First-principles data

| Crystal | Space group | Case | expt. | Theory | Remark | Result |
|---|---|---|---|---|---|---|
| monoclinic NbRhTe$_2$ | P2$_1$/c, no. 14 | - | - | r2SCAN+rVV10 | - | shortest Rh–Te distance 2.60 Å; shortest Rh–Nb distance 2.73 Å |
| Pb5Se4Te | P3m1 | - | - | HSE06 hybrid DFT | - | calculated E$_g$ 1.20 eV |
| Fe3Co3Si2 | R3m | - | - | r2SCAN meta-GGA | - | DOS at E$_F$ 0.18 per eV per atom |
| cubic ScFe$_4$P$_{12}$ | Im$\bar{3}$, no. 204 | - | - | r2SCAN meta-GGA | - | orbital-resolved DOS at E$_F$ for Sc 3d (eV⁻¹ per Sc atom) 0.098; orbital-resolved DOS at E$_F$ for Fe 3d (eV⁻¹ per Fe atom) 0.72; orbital-resolved DOS at E$_F$ for P 3p (eV⁻¹ per P atom) 0.23 |
| orthorhombic HfMo$_2$N$_4$ | Pnnm, no. 58 | (110) surface | - | r2SCAN meta-GGA | - | electron work function 4.53 eV |
| cubic ScNi$_7$ | Fm$\bar{3}$m, no. 225 | - | - | r2SCAN meta-GGA | - | bulk modulus K 180 GPa |
| LaYAl2 | Imm2 | - | - | r2SCAN meta-GGA | - | bare conduction-electron plasma energy E$_p$ 3.41 eV; minimum Drude plasma frequency over polarization directions 3.22 eV; energy of the lowest-lying plasmon 12.73 eV; localized surface plasmon resonance quality factor −ε$_1$/ε$_2$ at 633 nm 0.09; absorptance averaged over the solar spectrum in the opaque limit 41 %; luminous transmittance of a 10 nm thick film 20 % |
| triclinic RuSi$_3$ | P1, no. 1 | - | - | r2SCAN meta-GGA | - | net spin moment 0.00 μB per atom |
| tetragonal Mg$_5$PdCu$_4$ | P4/mmm, no. 123 | - | - | r2SCAN meta-GGA | - | spectral position of the reflectivity minimum 660 nm; dip reflectivity R$_{dip}$ 75 % |
| rhombohedral CoCr$_2$SnO$_6$ | R3, no. 146 | - | - | r2SCAN+rVV10 | - | largest local spin magnetic moment μ$_{spin}$ 2.588 μB |
| double perovskite Sr$_2$CrTaO$_6$ | - | (111) surface, top layer a half-occupied layer of Cr, then SrO$_3$, from the bulk band edges | - | r2SCAN+U | - | VBM depth below vacuum 4.01 eV |
| monoclinic Sr$_2$Ti$_3$O$_8$ | C2/m, no. 12 | - | - | r2SCAN meta-GGA | - | vibrational frequency with the highest IR intensity 186 cm^-1; integrated intensity of the strongest infrared absorption band 3021 km/mol; infrared intensity sum 16533 km/mol; highest infrared-active longitudinal optical mode frequency 744 cm^-1 |
| wurtz-stannite Li$_2$CdSnS$_4$ | - | - | volume = 22.48 Å³/atom (296 K, diffraction) | r2SCAN meta-GGA | - | V/N 22.8 Å³/atom |
| cubic AlN | F$\bar{4}$3m, no. 216 | (110) surface | - | r2SCAN+rVV10 | - | surface formation energy 2.72 J/m^2 |
| Ag2Cu5Al | I4/mmm | - | - | MACE-MPA-0 (machine-learned potential) | - | c$_{44}$ 69.98 GPa; Voigt-Reuss-Hill Poisson ratio ν$_{VRH}$ 0.343; aggregate compressional wave velocity V$_P$ 4.542 km s⁻¹; S-wave velocity of the polycrystalline material 2.223 km s⁻¹; θ$_D$ from the mean sound velocity 309.7 K |
| orthorhombic Cs$_4$Mg$_3$H$_{10}$ | Cmce, no. 64 | Sr$_{Cs}$, Wyckoff site 8f, x = 0, y = 0.05, z = 0.36 | - | r2SCAN with HSE06 band edges | further charges may be stable | number of unpaired electrons (q = +1) 0.00; number of unpaired electrons (q = 0) 1 |
| stannite Cu$_2$HgGeS$_4$ | - | (110) in-plane biaxial strain of -3% | - | r2SCAN meta-GGA | - | elastic strain energy 15.51 meV/atom; average in-plane stress (tensile positive) -4.234 GPa |
| tetragonal TaRu$_4$Al$_3$ | P4/mmm, no. 123 | - | - | HSE06 hybrid DFT | - | density of electronic states g(E) within roughly 0.2 eV on either side of the Fermi level 0.306 states/eV per atom; isotropic shear modulus μ (Hill approximation) 133.7 GPa; Hill-averaged Young's modulus 339.5 GPa; c$_{11}$ 437.3 GPa; c$_{12}$ 152.8 GPa; c$_{13}$ 142.6 GPa |
| trigonal Ca$_{10}$(PO$_4$)$_6$S | P$\bar{3}$, no. 147 | - | - | r2SCAN meta-GGA | - | average Bader volume per Ca atom 12.1 Å³; average Bader volume per P atom 2.7 Å³; average Bader volume per O atom 14.8 Å³; average Bader volume per S atom 33.8 Å³ |
| La2PdZn | P21/m | - | - | r2SCAN meta-GGA | - | G 9.4 GPa; Young's modulus E 26.5 GPa; Poisson's ratio ν 0.41; crystal density 7.00 g/cm3; bulk modulus B 47.6 GPa; universal anisotropy index (5G_V/G$_R$ + K$_V$/K$_R$ − 6) 2.7 |
| orthorhombic SrNi$_2$Fe(PO$_4$)$_3$ | Imma, no. 74 | (110) surface, top layer a half-occupied layer of Fe, then O | - | r2SCAN+U | - | energy of occupied surface states above the valence band maximum 0.17 eV; depth of empty surface states below the conduction band minimum 1.59 eV; isotropic part of the surface stress tensor (positive for tension) 0.5 N/m |
| Ag3TeSe3Br | R3m | - | - | r2SCAN+rVV10 | - | VB1–VB2 splitting 0.47 eV |
| tetragonal MoCuPt | I4mm, no. 107 | - | - | DFT (PBEsol) | - | lowest Γ-point phonon frequency excluding acoustic modes (imaginary reported as negative) 139.3 cm^-1; ρ$_{ph}$(300 K) in the ab plane 12.71 micro-ohm cm; c-axis ρ$_e$-ph at 300 K 17.14 micro-ohm cm; dimensionless electron–phonon coupling λ$_{el}$-ph 0.312; average distance an electron travels between collisions at 300 K 8.544 nm |
| trigonal CaOs$_2$O$_6$ | P$\bar{3}$1m, no. 162 | - | - | r2SCAN meta-GGA | - | hull distance 6 meV/atom; cohesive energy per atom 5.59 eV/atom; crystal density 7.40 g/cm3; energy of formation including the spin-orbit interaction -1.666 eV/atom |
| orthorhombic K$_6$H$_4$S | Cmcm, no. 63 | - | - | r2SCAN+rVV10 | - | calculated E$_g$ (direct) 2.80 eV |
| orthorhombic Rb$_2$NaCuBr$_5$ | Cmc2$_1$, no. 36 | - | - | r2SCAN+U+rVV10 | - | hull distance 58 meV/atom; crystal density 3.74 g/cm3 |
| tetragonal KMgAs | P4/nmm, no. 129 | - | - | G0W0 from r2SCAN | - | calculated QP gap at the G0W0 level 2.45 eV |
| orthorhombic SrLaPd$_2$As$_2$ | Imm2, no. 44 | - | - | r2SCAN meta-GGA | - | density of electronic states g(E) within roughly 0.4 eV on either side of the Fermi level 0.323 states/eV per atom |
| InPd4Sb3 | Imm2 | - | - | vdW-DF-cx | - | calculated E$_g$ 0.00 eV |
| glassy Ta-N (29 at.% N, balance Ta) | - | - | - | r2SCAN meta-GGA | a learned potential made the glass | mass per unit volume 14.966 g/cm3; average number of nearest neighbors per atom 10.713; bond length (mean) 2.765 Å; energy of formation ΔE$_f$ -0.526 eV/atom |
| trigonal HfZr$_2$S$_4$Se$_2$ | P$\bar{3}$m1, no. 164 | - | - | HSE06+BSE | - | binding energy E$_b$ of the lowest-energy direct exciton 0.234 eV; spectral position of the lowest-energy bright exciton 1.726 eV; onset of the high-absorption region (α ≥ 10/μm) 1.633 eV |
| tetragonal Y$_3$CBi | P4/mbm, no. 127 | - | - | r2SCAN meta-GGA | - | formation energy -0.69 eV/atom |